Simulation summary

Within PBE0, zinc-blende gallium(III) antimonide (F-43m) is found to have a shear modulus of a randomly oriented polycrystal of 36.5 GPa, an isotropic modulus of elasticity E of 89.7 GPa, an effective isotropic Poisson ratio of 0.228, an elastic stiffness coefficient c11 of 88.8 GPa, an elastic stiffness coefficient c12 of 37.9 GPa and an elastic stiffness coefficient c13 of 37.9 GPa. Experiment gives it a shear modulus of 34.2 GPa (isotropic average of measured elastic constants), a Young's modulus of 88 GPa (zincblende, isotropic polycrystal average), a Poisson's ratio of 0.3 (sphalerite), a C11 of 88.39 GPa (298 K, ultrasonic wave velocities) and a C12 of 40.26 GPa (zincblende, 298 K).
BAlPSb (R3m) was studied in LAK, where its cell volume per atom equals 20.1 Å³/atom.
Within DFT-r2SCAN, KLaO2 (R-3m) is found to have a bulk elastic modulus of 71 GPa.
HfZrFe2 (P4/mmm) was studied in DFT-r2SCAN, where its average interband ε₂ between 800 and 2500 nm equals 36.
face-centered cubic iridium (+0.8% strain applied along the [110] axis) was studied in r2SCAN+rVV10, where its N(E) within ~0.2 eV of EF equals 0.892 states/eV per atom, its ⟨vF⟩ equals 8.029 10⁵ m/s, its ħω_p (directional average) equals 10.72 eV, its directionally averaged resistivity–mean free path product equals 3.733 10⁻¹⁶ Ω m², its strain energy equals 1.660 meV/atom and its axial stress under uniaxial loading (tensile positive) equals 4.770 GPa. Experiment gives Ir (Fm-3m) a product of resistivity and mean free path of 3.8 10⁻¹⁶ Ω m² (film, 295 K, by Fuchs' model, Fuchs-Sondheimer fit of resistivity against thickness).
Within DFT-r2SCAN, Hf4GaC2P (P-6m2) is found to have a nearest-neighbour bond length d(Hf–C) of 2.29 Å, a nearest-neighbour bond length d(Hf–P) of 2.62 Å and a nearest-neighbour bond length d(Hf–Ga) of 2.91 Å.
Within DFT-r2SCAN, Pt8In2P (P4/mmm) is found to have an abs. cross section per particle volume (small sphere in water, 400–700 nm) of 12 μm²/μm³ and an abs. cross section per particle volume (small sphere in water, 700–1350 nm) of 2.9 μm²/μm³.
The dilute limit of Zr doping in Hf2Ga (I4/mcm) was studied in DFT-r2SCAN (remark: it replaces Hf; with a chemical potential of -0.09 eV for the replaced atom), where its solution energy referenced to the solute's elemental chemical potential equals -0.16 eV.
La2ZnNiO6 (R-3) (gap: G0W0, wavelength: 365, period: 100, width: 30, height: 150) was studied in r2SCAN+U with the gap of G0W0 from r2SCAN, with independent particles, where its n_film(365 nm) equals 1.95 and its imaginary part of the film's refractive index at 365 nm equals 1.77.
Sc5Pt4Sn (P4/mmm) was studied in DFT-r2SCAN, where its average Sc Bader charge equals 1.63 e, its average Pt Bader charge equals -1.74 e and its average Sn Bader charge equals -1.17 e.
Within DFT-r2SCAN, Mg2Ni3In2 (R-3m) is found to have an interband ε2 at 0.5 eV of 38, an interband ε2 at 0.75 eV of 57, an interband ε2 at 1 eV of 38, an interband ε2 at 1.25 eV of 24, an interband ε2 at 1.5 eV of 19 and an interband ε2 at 2 eV of 11.
ThCr2Si2-type LaCo2P2 was studied in DFT-r2SCAN (remark: the magnetic order is undecided), where its largest site-resolved magnetic moment equals 0.70 μ_B, its magnetization equals 0.00 T, its magnitude of the spin polarisation P at the Fermi energy equals 0.00 % and its E(lowest non-FM order) − E(FM) equals -1 meV per magnetic atom. As measured, it has an ordered moment of 0.44 μB (tetragonal ThCr2Si2-type, for Co, neutron powder diffraction) and a saturation moment per atom of 0.156 μB (tetragonal, magnetic measurement).